DFT results

crystal; space group; theory; result; experiment
rhombohedral SnTi4C3; R-3m; PET-OMAD, harmonic, on a structure that the potential relaxed and DFT didn't; "ω_upper/ω_lower of the lowest phonon gap (MLIP, 1 if none) 1.27; ZPE (MLIP) 69.6 meV atom⁻¹; MLIP vibrational entropy S_vib at 298 K 142.4 J/(mol K)"; -
B2 MgLi; -; PET-OMAD-S (machine-learned potential); "mean linear thermal expansivity at 300 K 32.19 ppm/K; Gruneisen gamma at 300 K 1.288; Cp(300 K) 46.74 J/(mol K); entropy at 298.15 K 55.30 J/(mol K)"; -
tetragonal ruthenia (RuO2); P42/mnm; PET-OMAD-S (machine-learned potential); "softest optical mode frequency at q = 0 (negative if unstable) 156.4 cm-1; mean linear thermal expansivity at 300 K 2.914 ppm/K; Gruneisen gamma at 300 K 0.777; Cp(300 K) 53.97 J/(mol K); entropy at 298.15 K 47.07 J/(mol K)"; linear thermal expansion coefficient 3.6 10⁻⁶/K (polycrystal, 293 K), heat capacity 56.5 J/(mol K) (298 K)
Sr(OH)2; Pnma; r2SCAN+rVV10, quasi-harmonic to first order, at constant pressure, with the electrons' part, if any; CP (r²SCAN, T = 300 K) 84.5 J/(mol K); heat capacity 74.9 J/(mol K) (298 K)
AlB2-type hafnium diboride (HfB2); -; DFT (PBEsol); "softest optical mode frequency at q = 0 (negative if unstable) 452.0 cm-1; mean linear thermal expansivity at 300 K 4.698 ppm/K; basal-plane linear expansion coefficient α⊥ at 300 K 4.063 ppm/K; c-axis coefficient of thermal expansion (CTE) at 300 K 5.969 ppm/K; Gruneisen gamma at 300 K 1.369; Cp(300 K) 48.30 J/(mol K)"; linear thermal expansion coefficient 6.3 10⁻⁶/K (300 to 1300 K), linear thermal expansion coefficient 6.39 10⁻⁶/K (polycrystal, in the basal plane, 298 to 1023 K, high-temperature X-ray diffraction), linear thermal expansion coefficient 6.81 10⁻⁶/K (along c, 300 to 1000 K, X-ray diffraction), heat capacity 11.89 cal/(mol K) (293 K)
hexagonal elpasolite AlNaCs2F6; -; PBEsol, quasi-harmonic to first order, at constant pressure; molar heat capacity Cp at 300 K using the PBEsol functional 228 J/(mol K); -
tetragonal PbBaF4; P4/mmm; DFT (PBEsol); "mean linear thermal expansivity at 300 K 25.86 ppm/K; Gruneisen gamma at 300 K 2.515; Cp(300 K) 148.68 J/(mol K); entropy at 298.15 K 208.32 J/(mol K)"; -
KTaO3; Pm-3m; PET-OMAD-S (machine-learned potential); "softest optical mode frequency at q = 0 (negative if unstable) 107.5 cm-1; mean linear thermal expansivity at 300 K 6.905 ppm/K; Gruneisen gamma at 300 K 1.501; Cp(300 K) 102.50 J/(mol K); entropy at 298.15 K 111.85 J/(mol K)"; linear thermal expansion coefficient 6.8 10⁻⁶/K (single crystal), Grüneisen parameter 1.4 (cubic perovskite, 298 K), heat capacity 100 J/(mol K) (powder, 303.15 K, differential scanning calorimetry)
cubic In4SbN3; P-43m; PET-OMAD-S (machine-learned potential); "mean linear thermal expansivity at 300 K 5.054 ppm/K; Gruneisen gamma at 300 K 0.764; Cp(300 K) 174.16 J/(mol K); entropy at 298.15 K 239.12 J/(mol K)"; -
orthorhombic W2BaP2; Amm2; PET-MAD, harmonic, on a structure that the potential relaxed and DFT didn't; "ω_upper/ω_lower of the lowest phonon gap (MLIP, 1 if none) 1.05; ZPE (MLIP) 36.3 meV atom⁻¹; MLIP vibrational entropy S_vib at 298 K 156.5 J/(mol K)"; -
trigonal Ag3MgLi2; P-3m1; DFT (PBEsol); "mean linear thermal expansivity at 300 K 26.96 ppm/K; Gruneisen gamma at 300 K 1.941; Cp(300 K) 144.42 J/(mol K); entropy at 298.15 K 213.66 J/(mol K)"; -
hexagonal lithium niobite (LiNbO2); P63/mmc; PET-OMAD-S (machine-learned potential); "softest optical mode frequency at q = 0 (negative if unstable) 68.58 cm-1; mean linear thermal expansivity at 300 K 12.94 ppm/K; basal-plane linear expansion coefficient α⊥ at 300 K 8.378 ppm/K; c-axis coefficient of thermal expansion (CTE) at 300 K 22.06 ppm/K; Gruneisen gamma at 300 K 1.692; Cp(300 K) 76.72 J/(mol K)"; -